1. YAg$_{2}$B$_{2}$C (No. 139): r²SCAN C$_{33}$ 250.7 GPa, C$_{44}$ 34.01 GPa, isotropically averaged Drude plasma energy 4.920 eV, in-plane Drude plasma frequency 4.963 eV, Drude ħω_p (c-axis component) 4.834 eV, orientation-averaged ρλ product 15.13 10⁻¹⁶ Ω m²
2. CsCl-type LiAg (No. 221): PBEsol V/N 15.0 A^3/atom; vs observed: volume 15.90 Å³/atom (diffraction)
3. SeS (No. 5): r²SCAN+rVV10 density 3.58 g/cm^3, energy above the convex hull of competing phases 27 meV atom⁻¹, E$_{coh}$ 2.86 eV atom⁻¹; vs observed: SeS (phase not stated): density 3.056 g/cm³ (273 K)
4. AlTaP$_{2}$N$_{6}$ (No. 15): r²SCAN V/N 10.5 A^3/atom
5. 3C-AlN: r²SCAN magnetic moment 0.00 μB per atom
6. Pt2GeSi (P4/mmm), on the lattice of Ru2GeSi: PBEsol average nearest-neighbor distance 2.526 Å, mean Pt-site bond distance (CN = 14) 2.731 Å
7. TaI$_{2}$ClF$_{6}$ (No. 15): r²SCAN magnetic moment 0.00 μB per atom
8. Ti$_{2}$CSn MAX phase, [0001] axis strained uniaxially by +2%: PBEsol D(E) averaged from about 0.2 eV below to about 0.2 eV above E$_{F}$ 0.479 states/eV per atom, ΔE vs. the undeformed cell 4.343 meV atom⁻¹, axial stress under uniaxial loading (tensile positive) 4.599 GPa